lanthanum aluminum germanide (LaAlGe) (space group I4$_1$md, No. 109), at a pressure of 1.5 GPa by DFT-PBEsol -> theoretical E$_{gap}$ 0.0 eV; vs measured: LaAlGe (I41md) at ambient pressure: band gap 0 eV (a metal, no gap)
Cu$_2$Al$_3$ intermetallic (space group P-3m1, No. 164), biaxial ε$_∥$ = +2%, (0001) plane by DFT (r2SCAN) -> theoretical E$_{gap}$ 0.0 eV